compound  space group  case  functional  photon energy of Mn(II) emission [eV]
LiMgZnBeScSe5  Pm  ion: Mn2+  a hybrid's calculation of manganese's light (HSE06 ΔSCF on r2SCAN+U's structure, scaled to measurement)  1.74
Ga2MgN4Si  Pmn21  -  a hybrid's calculation of manganese's light (HSE06 ΔSCF on r2SCAN+U's structure, scaled to measurement)  2.108
F2O6S2Zn  P-3  -  a hybrid's calculation of manganese's light (HSE06 ΔSCF on r2SCAN+U's structure, scaled to measurement)  2.05
CuMg3S5Y  C2/m  -  a hybrid's calculation of manganese's light (HSE06 ΔSCF on r2SCAN+U's structure, scaled to measurement)  1.88